Simulation summary

According to MN15-L, monoclinic Na₂Te₅ (C2/m) has a calculated band gap of 0.27 eV. According to DFT-r2SCAN, ScHfSb (I4/mmm) has a scandium electric field gradient (V_zz) of -3.11 ×10²¹ V/m², a Sc-site field-gradient asymmetry parameter of 0.00, a magnitude of C_Q(Sc) of 16.5 MHz, a highest ν_NQR(Sc) of 3.54 MHz, a hafnium electric field gradient (V_zz) of -11.0 ×10²¹ V/m² and a Hf-site field-gradient asymmetry parameter of 0.08. At the DFT-HSE06 level, rhombohedral Ba₃Fe₂O₈ (R3̄m) shows a largest local magnetic moment (spin contribution) of 2.680 μB. According to DFT-r2SCAN, the 193Ir Mössbauer spectrum of HfIr2Cu (P4/mmm) has an Ir isomer shift relative to Ir metal of 0.47 mm/s. According to DFT-r2SCAN, trigonal Pt₂AuSn₆ (P3̄1m) has a bulk modulus of 79 GPa. At the PET-OMAD-S (machine-learned potential) level, diamond (C) (biaxial ε_∥ = -1.2%, (110) plane) shows a strain energy per atom of 6.012 meV per atom and a mean in-plane stress σ_∥ (positive = tensile) of -14.68 GPa. At the r²SCAN+rVV10 level, monoclinic CdZn₂AsI₃ (Pm) shows an E_above_hull of 13 meV per atom, a cohesive energy of the solid of 2.24 eV per atom, a mass per unit volume of 5.12 g cm⁻³ and a ΔH_f (incl. SOC) of -0.500 eV per atom. According to a Pourbaix diagram (r²SCAN+rVV10, with tabulated energies of ions and oxides), triclinic BaGa₂GeS₆ (P1) (pH: 7) has an aqueous decomposition free energy ΔG_pbx at 1.23 V and pH 7 of 5.06 eV per atom, an atomic fraction lost to dissolution or gas evolution at pH 7 and 1.23 V (excluding O and H) of 80 % and a Pilling–Bedworth ratio for the O-containing solids formed at pH 7 and 1.23 V of 0.2.